DFT results

r²SCAN+U predicts that CoInTeO6 (P312) has a vibrational entropy (50 K) of 6.3 J/(mol K), a vibrational entropy (100 K) of 28.8 J/(mol K), a vibrational entropy (200 K) of 86.4 J/(mol K), a vibrational entropy (298 K) of 141.3 J/(mol K), a vibrational entropy (600 K) of 269.1 J/(mol K) and a vibrational entropy (1000 K) of 377.1 J/(mol K).
PBEsol+DMFT gives cubic Laves phase ZrCo2 (uniaxial strain ε = -0.8% along [001]) an electronic heat capacity coefficient γ of 13.212 mJ/(mol K²).
r2SCAN predicts that MgTiNb intermetallic (P4/nmm) has an energy above hull of 53 meV/atom, a cohesive energy of 4.22 eV/atom, a states at Fermi level of 0.85 per eV per atom, an unenhanced Sommerfeld coefficient of 6.00 mJ/(mol K²) and a density of 4.75 g/cm³.
r2SCAN gives Y6C2NS3 (C2/m) an energy above hull of 5 meV/atom, a cohesive energy of 6.22 eV/atom, a states at Fermi level of 0.16 per eV per atom, an unenhanced Sommerfeld coefficient of 4.6 mJ/(mol K²) and a density of 4.98 g/cm³.
r2SCAN predicts that CaCuAg intermetallic (P-6m2) has an energy above hull of 88 meV/atom, a cohesive energy of 3.09 eV/atom, a states at Fermi level of 0.37 per eV per atom, an unenhanced Sommerfeld coefficient of 2.64 mJ/(mol K²) and a density of 5.47 g/cm³.
PBEsol+DMFT gives the lanthanum iron aluminum germanide LaFeAl4Ge2 (R-3m) an electronic heat capacity coefficient γ of 19.960 mJ/(mol K²).
PBEsol gives L12 scandium trialuminide (ScAl3) a mean linear thermal expansion coefficient at 300 K of 12.47 10⁻⁶/K, a mean Grüneisen parameter at 300 K of 1.563, a heat capacity at constant pressure at 300 K of 91.16 J/(mol K) and an entropy at 298.15 K of 93.56 J/(mol K). When it is measured, the linear thermal expansion coefficient is 16 10⁻⁶/K (polycrystal, 298 to 1173 K, push-rod dilatometry).
r²SCAN+rVV10 gives Y4PBr6 (Pbam) an energy above hull of 2 meV/atom, a cohesive energy of 4.69 eV/atom, a states at Fermi level of 0.18 per eV per atom, an unenhanced Sommerfeld coefficient of 4.5 mJ/(mol K²) and a density of 4.07 g/cm³.
r²SCAN+rVV10 predicts that the calcium indium aluminum selenide Ca2InAlSe5 (Cmc21) has an isochoric heat capacity (50 K) of 81.9 J/(mol K), an isochoric heat capacity (100 K) of 153.0 J/(mol K), an isochoric heat capacity (200 K) of 198.9 J/(mol K), an isochoric heat capacity (298 K) of 211.5 J/(mol K), an isochoric heat capacity (600 K) of 221.4 J/(mol K) and an isochoric heat capacity (1000 K) of 223.2 J/(mol K).
r2SCAN predicts that the cadmium zinc oxide CdZnO2 (P3m1) has an isochoric heat capacity (50 K) of 22.8 J/(mol K), an isochoric heat capacity (100 K) of 42.0 J/(mol K), an isochoric heat capacity (200 K) of 69.2 J/(mol K), an isochoric heat capacity (298 K) of 82.8 J/(mol K), an isochoric heat capacity (600 K) of 94.8 J/(mol K) and an isochoric heat capacity (1000 K) of 98.0 J/(mol K).
r²SCAN, harmonic gives Y4Zn3In intermetallic (R-3m) a vibrational entropy at 298 K by r2SCAN of 336.8 J/(mol K), a highest phonon at Γ without the LO shift by r2SCAN of 159 cm⁻¹, a most imaginary phonon (negative, or 0 if there is none) by r2SCAN of 0 cm⁻¹, a lowest optical phonon at Γ (negative if imaginary) by r2SCAN of 78 cm⁻¹, a mean phonon frequency by r2SCAN of 113 cm⁻¹ and a zero-point energy by r2SCAN of 21.0 meV per atom.
r2SCAN predicts that TaRhIrPt intermetallic (Pmmm) has an energy above hull of 26 meV/atom, a cohesive energy of 7.27 eV/atom, a states at Fermi level of 0.61 per eV per atom, an unenhanced Sommerfeld coefficient of 5.72 mJ/(mol K²), a density of 18.68 g/cm³ and a formation energy with spin-orbit coupling of -0.713 eV/atom.
r²SCAN+U gives CoVO3 (P-1) an isochoric heat capacity (50 K) of 8.5 J/(mol K), an isochoric heat capacity (100 K) of 33.0 J/(mol K), an isochoric heat capacity (200 K) of 73.0 J/(mol K), an isochoric heat capacity (298 K) of 94.5 J/(mol K), an isochoric heat capacity (600 K) of 115.5 J/(mol K) and an isochoric heat capacity (1000 K) of 121.0 J/(mol K).
r2SCAN gives orthorhombic scandium tungstate (Sc2W3O12) an isochoric heat capacity (50 K) of 76 J/(mol K), an isochoric heat capacity (100 K) of 160 J/(mol K), an isochoric heat capacity (200 K) of 262 J/(mol K), an isochoric heat capacity (298 K) of 314 J/(mol K), an isochoric heat capacity (600 K) of 382 J/(mol K) and an isochoric heat capacity (1000 K) of 408 J/(mol K).
r2SCAN gives CaLaPd intermetallic (P21/c) an energy above hull of 63 meV/atom, a cohesive energy of 3.88 eV/atom, a states at Fermi level of 0.87 per eV per atom, an unenhanced Sommerfeld coefficient of 6.12 mJ/(mol K²) and a density of 5.06 g/cm³.
r2SCAN predicts that YHfCo2Zn intermetallic (Imm2) has an energy above hull of 158 meV/atom, a cohesive energy of 4.47 eV/atom, a states at Fermi level of 0.54 per eV per atom, an unenhanced Sommerfeld coefficient of 6.30 mJ/(mol K²), a density of 8.94 g/cm³ and a formation energy with spin-orbit coupling of -0.188 eV/atom.